Calculated properties

formula & space group & system & method & remark & result & experiment \\
\hline
bismuthinite (Bi$_{2}$S$_{3}$) & Pnma, orthorhombic & hydrogen interstitial defect & r2SCAN+rVV10, against HSE06's band edges & - & defect's donor level, below the conduction-band bottom 0.29 eV; interstitial hydrogen's acceptor level above the valence-band top 1.69 eV; defect's deepest level, from the nearer band edge 0.29 eV & - \\
HfZrS$_{4}$ & C2/m, monoclinic & - & PET-OMAD-S+D3(BJ) (machine-learned potential) & - & volume 20 Å³ per atom & - \\
wulfenite (PbMoO$_{4}$) & - & - & vdW-DF2 & - & formation energy -2.2 eV per atom & formation enthalpy = -1.817 eV/atom (wulfenite, 298.15 K) \\
K2MoO4 & Fd-3m & - & HSE06@PBE & - & calculated smallest direct gap 6.483 eV & - \\
Si$_{6}$B$_{2}$As$_{4}$O$_{21}$ & P3, trigonal & - & r2SCAN+rVV10 & - & formation energy -2.4 eV per atom & - \\
AlGaAs$_{2}$ & Cm, monoclinic & - & optB88-vdW & doubtful: it includes the strain energy of another functional's geometry & energy of mixing from GaAs and AlAs in the P63mc structure 3.126 meV/atom & - \\
CdZnS$_{2}$ & R3m, rhombohedral & - & HSE06@PBE & - & calculated smallest direct gap 2.366 eV & - \\
NiAs-type SnCu & P63/mmc & - & PBEsol & doubtful & mean Fermi velocity 9.088 10⁵ m/s & - \\
Na$_{2}$CuAlAs$_{2}$ & Ibam, orthorhombic & - & r²SCAN & - & volume 19 Å³ per atom & - \\
rock salt PbSe & Fm$\bar{3}$m, cubic & +4.5% strain along the [001] axis, no transverse cell relaxation & PET-OMat-S (machine-learned potential) & - & energy relative to the unstrained cell 16.91 meV/atom; uniaxial stress, positive in tension 3.686 GPa & - \\
GeSb$_{2}$SeTe$_{3}$ & R3m, rhombohedral & 2D form, 2 monolayers & r2SCAN+rVV10 & doubtful: it includes the strain energy of another functional's geometry & cleavage energy 0.4 J/m² & - \\
CaCoF4 & P2/c & - & PBE+U & - & calculated band gap 3.9 eV & - \\
Cs$_{2}$K$_{8}$U$_{5}$O$_{20}$ & C2/m, monoclinic & spin-paired calculation & r2SCAN+rVV10 & - & density 5.50 g/cm³; cohesive energy 5.61 eV/atom & - \\
CaGaSnH & P3m1, trigonal & - & PBEsol & - & density 4.869 g/cm³; mean distance to the nearest neighbour 2.142 Å; lattice constant a 4.332 Å; lattice constant c 4.817 Å; mean distance from the Ca site to its 3 nearest neighbours 2.504 Å & a = 4.385, c = 4.968 Å (diffraction) \\
CsMnSeS & Immm, orthorhombic & - & r²SCAN & - & density 3.86 g/cm³; energy above competing phases 62 meV/atom; cohesive energy 3.48 eV/atom & - \\
SrNi$_{3}$O$_{6}$ & Cmcm, orthorhombic & - & r²SCAN & - & largest atomic moment 1.60 μB; magnetisation 0.00 T; lead of parallel spins over the best other order -7 meV per magnetic atom & - \\
TaNbO$_{5}$ & Pmn2$_{1}$, orthorhombic & nitrogen atom occupying an oxygen lattice site (next to 2 Ta), 10% N-doped & RPBE & - & calculated widest gap near the Fermi level 0.328 eV; calculated gap between filled and empty levels 0.000 eV & - \\
ScRu2Al & P4/mmm & - & r²SCAN & - & formation energy -0.6 eV per atom & - \\
CsAsS$_{2}$ & P2$_{1}$/c, monoclinic & - & r²SCAN & - & volume 36 Å³ per atom & - \\
MgGeAs & Cmcm, orthorhombic & - & r²SCAN & - & formation energy -0.1 eV per atom & - \\
Li$_{2}$CaGeO$_{4}$ & Pmn2$_{1}$, orthorhombic & - & PBE & - & net magnetic moment 0.0 μB per atom & - \\
InGaSe$_{2}$ & P3m1, trigonal & 2D form, 3 monolayers & PBE+D3(BJ) & - & cleavage energy 0.3 J/m² & - \\
MgZnO$_{2}$ & R$\bar{3}$m, rhombohedral & - & PBEsol & - & calculated band gap 2.6 eV & MgZnO2 (alloy, P63mc): band gap = 4.5 eV (film) \\
β1-ThK2F6 & - & - & r2SCAN0 & - & calculated band gap 10.2 eV & - \\
Li$_{2}$FeBr$_{4}$ & Cmmm, orthorhombic & - & r²SCAN & - & density 3.99 g/cm³; energy above competing phases 6 meV/atom; cohesive energy 3.17 eV/atom & - \\
Mg$_{15}$Os$_{6}$Sb$_{2}$H$_{36}$ & P$\bar{3}$m1, trigonal & - & r²SCAN & - & formation energy -0.4 eV per atom & - \\
Li4PH & I41/a & - & PBEsol & - & static dielectric constant 18 & - \\
W$_{2}$Mn$_{3}$B$_{5}$ & Amm2, orthorhombic & - & r²SCAN & - & largest atomic moment 2.65 μB; magnetisation 0.95 T; size of the spin polarisation at Fermi level 11 %; lead of parallel spins over the best other order 22.8 meV per magnetic atom & - \\
Li$_{2}$VO$_{2}$(PO$_{4}$) & Pna2$_{1}$, orthorhombic & - & r2SCAN+U & - & net magnetic moment 0.0 μB per atom & - \\
TaWNb$_{2}$ & Fm$\bar{3}$m, cubic & - & LDA & - & density of states within about 0.2 eV of the Fermi level 1.020 states/eV per atom; mean Fermi velocity 6.312 10⁵ m/s & - \\
MgAuP & F$\bar{4}$3m, cubic & - & HSE06 with spin-orbit coupling & - & band gap by HSE06 with spin-orbit coupling 0.00 eV; inversion energy by HSE06 (negative if inverted) -1.80 eV; topological band gap by HSE06 0.00 eV & - \\
GeSi$_{2}$N$_{4}$ & Cc, monoclinic & carbon atom occupying a nitrogen lattice site (site 2 of 4), 6.25% C-doped & HSE06@PBE & - & calculated gap between filled and empty levels 2.242 eV; net spin moment of the cell 1 μB; largest spin moment on one atom 0.227 μB & - \\